Simulation summary

At the r2SCAN level, L10 NiCo shows a distance to the convex hull of 12 meV per atom, a cohesive energy per atom of 4.70 eV per atom, a Fermi-level density of states of 0.62 per eV per atom, a bare Sommerfeld coefficient of 2.92 mJ/(mol K²) and a crystallographic density D<sub>x</sub> of 9.19 g/cc.

At the r2SCAN level, Pd<sub>2</sub>ScY (space group P4/mmm) shows a distance to the convex hull of 48 meV per atom, a cohesive energy per atom of 4.95 eV per atom, a Fermi-level density of states of 0.61 per eV per atom, a bare Sommerfeld coefficient of 5.76 mJ/(mol K²) and a crystallographic density D<sub>x</sub> of 7.32 g/cc.

At the PBEsol+DMFT level, Ni3Co4Ag (space group Cm) shows a γ<sub>el</sub> of 135.04 mJ/(mol K²).

At the r2SCAN level, K2NiP2 (space group Cmcm) shows a vibrational contribution to the entropy at 50 K of 21.5 J/(mol K), a vibrational contribution to the entropy at 100 K of 63.0 J/(mol K), a vibrational contribution to the entropy at 200 K of 128.0 J/(mol K), a vibrational contribution to the entropy at 298 K of 172.0 J/(mol K), a vibrational contribution to the entropy at 600 K of 255.5 J/(mol K) and a vibrational contribution to the entropy at 1000 K of 318.5 J/(mol K).

At the PBEsol level, hexagonal close-packed Ir shows a minimum optical phonon frequency ω<sub>min</sub> at the Γ point (imaginary modes negative) of 128.0 1/cm, an α<sub>V</sub>/3 (300 K) of 6.367 ppm/K, a CTE perpendicular to c at 300 K of 6.223 ppm/K, a linear expansion coefficient α<sub>∥c</sub> at 300 K of 6.655 ppm/K, an average Grüneisen parameter at 300 K of 2.518 and a heat capacity C<sub>p</sub> at 300 K of 25.14 J/(mol K). Measurements on Ir (Fm-3m) find a linear thermal expansion coefficient of 6.4 10⁻⁶/K (298 K, CRC Handbook value) and a linear thermal expansion coefficient of 6.8 10⁻⁶/K (293 K). Measurements on Ir (close-packed, Fm-3m) find a Grüneisen parameter of 2.4. Measurements on Ir (fcc, Fm-3m) find a heat capacity of 25.8 J/(mol K).

According to r2SCAN, Fe3Co5 (space group P4/mmm) has a distance to the convex hull of 17 meV per atom, a cohesive energy per atom of 4.85 eV per atom, a Fermi-level density of states of 0.76 per eV per atom, a bare Sommerfeld coefficient of 14.32 mJ/(mol K²) and a crystallographic density D<sub>x</sub> of 8.49 g/cc.

At the r2SCAN level, VNi2Pt (space group I-4m2) shows a distance to the convex hull of 0.0 meV per atom, a cohesive energy per atom of 5.29 eV per atom, a Fermi-level density of states of 0.71 per eV per atom, a bare Sommerfeld coefficient of 6.72 mJ/(mol K²), a crystallographic density D<sub>x</sub> of 12.36 g/cc and a ΔE<sub>f</sub> with SOC of -0.381 eV per atom.

According to r2SCAN, WTa<sub>4</sub>Ti (space group C2/m) has a distance to the convex hull of 42 meV per atom, a cohesive energy per atom of 7.41 eV per atom, a Fermi-level density of states of 1.13 per eV per atom, a bare Sommerfeld coefficient of 16.02 mJ/(mol K²), a crystallographic density D<sub>x</sub> of 15.15 g/cc and a ΔE<sub>f</sub> with SOC of 0.000 eV per atom.

At the r2SCAN level, the Ni<sub>3</sub>In crystal shows a volume change vs. the unreacted elements of -12.4 %, an enthalpy of formation from the elements of -22.24 kJ/mol and a ΔE vs. competing phases of 20.8 kJ/mol.

At the r2SCAN level, In<sub>4</sub>AuAg<sub>3</sub>Ba<sub>2</sub> (space group P-4m2) shows a distance to the convex hull of 39 meV per atom, a cohesive energy per atom of 2.99 eV per atom, a Fermi-level density of states of 0.56 per eV per atom, a bare Sommerfeld coefficient of 13.3 mJ/(mol K²), a crystallographic density D<sub>x</sub> of 7.75 g/cc and a ΔE<sub>f</sub> with SOC of -0.426 eV per atom.

At the r2SCAN level, Ir<sub>5</sub>Ru<sub>4</sub> (space group I4/mmm) shows a distance to the convex hull of 27 meV per atom, a cohesive energy per atom of 6.78 eV per atom, a Fermi-level density of states of 0.87 per eV per atom, a bare Sommerfeld coefficient of 18.45 mJ/(mol K²), a crystallographic density D<sub>x</sub> of 18.14 g/cc and a ΔE<sub>f</sub> with SOC of -0.032 eV per atom.

According to r2SCAN, Pb<sub>8</sub>Te (space group I4/mmm) has a distance to the convex hull of 105 meV per atom, a cohesive energy per atom of 2.76 eV per atom, a Fermi-level density of states of 0.53 per eV per atom, a bare Sommerfeld coefficient of 11.16 mJ/(mol K²), a crystallographic density D<sub>x</sub> of 10.56 g/cc and a ΔE<sub>f</sub> with SOC of -0.005 eV per atom.